First-principles data

formula  space group  case  theory  remark  result  experimental value
orthorhombic Cu2MnSiSe4  Pmn21, #31  T = 300 K  DFT-r2SCAN  -  phonon frequency at 50% of cumulative κ_lat (grain size 100 nm) 39 1/cm; phonon frequency at 90% of cumulative κ_lat (grain size 100 nm) 96 1/cm  -
Ga2O3  Pbcn  N on O's site, site 8d at 0.15 0.39 0.4, in the growth that favours it most  r2SCAN with HSE06 band edges  further charges may be stable  defect formation energy E^f for a mid-gap Fermi level 3.10 eV  -
tetragonal Zn4SeS3  I-42m, #121  -  DFT-r2SCAN  -  volume per atom 20.3 Å3/atom  -
rhombohedral Bi2ZnZrO6  R3, #146  point defect N_O, 9b position, fractional coordinates 0.1, 0.73, 0.28, optimal growth conditions for forming the defect  r2SCAN with HSE06 band edges  -  defect formation energy E^f for a mid-gap Fermi level 2.77 eV  -
monoclinic NaAsI4  C2/c, #15  -  r2SCAN+rVV10  -  volume per atom 36.9 Å3/atom  -
monoclinic Sr3WO6  Cc, #9  -  DFT-r2SCAN  -  P_s 7.6 μC/cm²; upper bound on the polarization switching barrier 18.8 meV atom⁻¹; potential-well depth of the polar phase (upper limit) 1.2 meV atom⁻¹; upper limit of the intrinsic coercive field 111 MV/cm; energy of the nonpolar reference structure relative to the polar phase 1.2 meV atom⁻¹  -
orthorhombic AcTiAsO2  Cmcm, #63  -  DFT-r2SCAN  -  modulus of the oxygen nuclear quadrupole coupling e²Qq/h 0.627 MHz; frequency of the uppermost O NQR line 0.181 MHz  -
rhombohedral Fe2(SO4)3  R-3, #148  -  r2SCAN+U  -  mean Bader charge on iron atoms 2.10 e; mean Bader charge on sulfur atoms 4.15 e; mean Bader charge on oxygen atoms -1.39 e  -
monoclinic NiPd2O2(SeO4)  C2/c, #15  -  r2SCAN+U  -  max. atomic-sphere spin moment m_s 1.65 μ_B  -
rhombohedral RbCmO2  R-3m, #166  -  DFT-HSE06  -  calculated band gap 3.79 eV  -
orthorhombic Sr4RhNbO8  Cmmm, #65  -  DFT-r2SCAN  -  average on-site IFC (Sr) 108 N/m; average on-site IFC (Rh) 539 N/m; average on-site IFC (Nb) 524 N/m; average on-site IFC (O) 187 N/m  -
KTeI3  P1  -  r2SCAN+rVV10  -  Te–I nearest-neighbor distance 2.85 angstrom; K–I nearest-neighbor distance 3.48 angstrom  -
trigonal TiNbNi2Zn2  P-3m1, #164  10 GPa  DFT-HSE06  -  min. optical phonon freq. at Γ (imag. as negative) 101.9 1/cm  -
BaSrSn2  Amm2  -  DFT-r2SCAN  -  Ba 5p electron count per atom (filled states) 6.0; barium 5p band centre (filled states only, Fermi level at zero) -14.18 eV; Sn 5s electron count per atom (filled states) 1.6; tin 5s band centre (filled states only, Fermi level at zero) -7.26 eV; Sn 5p electron count per atom (filled states) 3.6; tin 5p band centre (filled states only, Fermi level at zero) -1.98 eV  -
orthorhombic As2O5  P212121, #19  point defect V_O, site 4a: 0.1 0.32 0.54  DFT-HSE06  -  charge-state transition level (2+/+) referenced to the VBM 2.62 eV; charge-state transition level (2+/+) under the CBM 1.15 eV; charge-state transition level (+/0) referenced to the VBM 2.71 eV; charge-state transition level (+/0) under the CBM 1.06 eV; charge-state transition level (0/-) referenced to the VBM 3.24 eV; charge-state transition level (0/-) under the CBM 0.52 eV  -
orthorhombic Se  C2221, #20  -  rVV10  -  volume per atom 29.3 Å3/atom  Se (P21/c): volume = 30.28 Å³/atom (diffraction)